First-principles data

Q: What does r2SCAN meta-GGA give for HfO2 [C2/m]?
A: The ρ_calc is 8.04 g/cm3, the decomposition energy (negative if stable) is 82 meV/atom and the cohesion energy is 7.73 eV per atom.
In the lab, HfO2 (phase not stated) shows a density of 10.108 g/cm³ (X-ray diffraction) and a cohesive energy of 7.98 eV per atom (atomization enthalpy at 298 K, from measured heats, thermochemical cycle).

Task: estimate the r2SCAN meta-GGA result for MnIr [Pnma].
Answer: mean atomic volume 13.7 Å³/atom
Measurements on MnIr (P4/mmm) find a volume of 13.53 Å³/atom (diffraction).